Calculated properties

Sc₂Co₃Ir (space group P6₃/mmc) | r²SCAN | atomic volume: 14.4 Å3/atom
fluorite-type PtSn₂, (110) plane strained biaxially by +2.4% | PBEsol | atomic volume: 22.9 Å3/atom; vs measured: unstrained PtSn2 (Fm-3m): volume = 22.19 Å³/atom (diffraction)
YAgW2O8 (space group P-1) | r²SCAN | atomic volume: 12.9 Å3/atom
HfZrIr₃W (space group R3m) | PBEsol | atomic volume: 16.8 Å3/atom
Ba₄GeAs₃P (space group P4̄3n), random solid solution | r2SCAN+rVV10 | atomic volume: 32.9 Å3/atom
Ta5S8 (space group C2/m), at 4.5 GPa | r2SCAN+D3(BJ) | atomic volume: 17.0 Å3/atom
Ra₂TcF₈ (space group C2/m) | r²SCAN | atomic volume: 19.4 Å3/atom
MgSiPSb (space group I2₁2₁2₁) | r²SCAN | atomic volume: 25.1 Å3/atom